Computed values

rhombohedral In7Se10 (R32, rhombohedral)
functional: r2SCAN+rVV10
bulk over shear modulus: 1.63
longitudinal sound speed: 2.74 km/s
transverse sound speed: 1.59 km/s
mean sound speed: 1.77 km/s
Debye temperature: 170 K
minimum lattice thermal conductivity: 0.35 W/(m K)

hcp Tb (P63/mmc, hexagonal)
functional: BLYP
elastic constant C33: 73.9 GPa
elastic constant C44: 19.3 GPa
elastic constant C66: 22.0 GPa
lab value: C33 74.39 GPa (α, close-packed hexagonal, single crystal, 300 K), C44 21.6 GPa (295 K, measured values compiled by Hearmon)

tetragonal AgAu6Al (P4/mmm, tetragonal)
functional: r2SCAN
states at the Fermi level: 0.30 per eV per atom

Cs4Cu3F10 (C2)
functional: r2SCAN and HSE06
elastic constant (C44): 13.2 GPa
elastic constant (C55): 18.1 GPa
elastic constant (C66): 12.1 GPa
elastic constant (C15): 0.7 GPa
elastic constant (C25): 2.5 GPa
elastic constant (C35): 7.5 GPa

Cu2O(110) (Pn-3m) on Zn2SnO4(010) (Imma) [spinel (110)]
functional: r2SCAN+rVV10 with HSE06 band edges
valence offset (film less substrate): 1.14 eV
conduction offset (film less substrate): 0.27 eV

a-Ge40Se39S21
functional: r2SCAN+rVV10
remark: a learned potential made the glass
mean Born charge (Ge): 2.38 e
mean Born charge (S): -1.80 e
mean Born charge (Se): -1.48 e

cubic V6CoAu (Pm-3, cubic)
functional: r2SCAN
unscreened plasma energy of free electrons: 2.47 eV
least unscreened plasma energy over polarisations: 2.35 eV
lowest plasmon: 11.43 eV
plasmonic quality −ε1/ε2 at 633 nm: 0.32
sunlight absorbed by an opaque piece: 33 %
daylight through a 10 nm film: 13 %

trigonal ScCrPoO6 (P-31c, trigonal)
functional: r2SCAN
mean Bader charge (Sc): 2.18 e
mean Bader charge (Cr): 1.97 e
mean Bader charge (Po): 2.81 e
mean Bader charge (O): -1.16 e

orthorhombic ZrO2 (Pnma, orthorhombic)
functional: r2SCAN
electronic permittivity: 4.75
ionic permittivity: 13.2
refractive index: 2.18
birefringence: 0.108
reflectance below the gap: 0.138
electronic polarisability: 4.70 Å³ per formula unit
lab value: ZrO2 (baddeleyite, P21/c): size of the birefringence 0.07 (single crystal, at 589 nm); ZrO2 (phase not stated): electronic permittivity 4.8 (from refractive index squared), refractive index 2.1 (at 633 nm)

trigonal InN (P3m1, trigonal)
functional: r2SCAN
volume: 14.4 Å³/atom
lab value: InN (P63mc): volume 15.39 Å³/atom (diffraction)

NaCu2ScF8 (I422)
functional: r2SCAN+U
shear modulus: 44 GPa
Young's modulus: 112 GPa

Na2U3Po6 (C2/m)
functional: r2SCAN+rVV10
mean Bader charge (Na): 0.84 e
mean Bader charge (U): 1.63 e
mean Bader charge (Po): -1.09 e

monoclinic Li2MgIrO4 (P2/m, monoclinic)
functional: r2SCAN
theoretical band gap with spin-orbit coupling: 0.00 eV

monoclinic Y4SnSbS2 (P2/m, monoclinic)
functional: MACE-MPA-0 (machine-learned potential)
volume: 25.5 Å³/atom

rutile (TiO2), Ir incorporated on the Ti sublattice
functional: HSE06
emission width at 300 K (hole capture at charge -1): 0.57 eV

tetragonal FeRh4Zn2Sn (P4/mmm, tetragonal)
functional: r2SCAN
theoretical band gap with spin-orbit coupling: 0.00 eV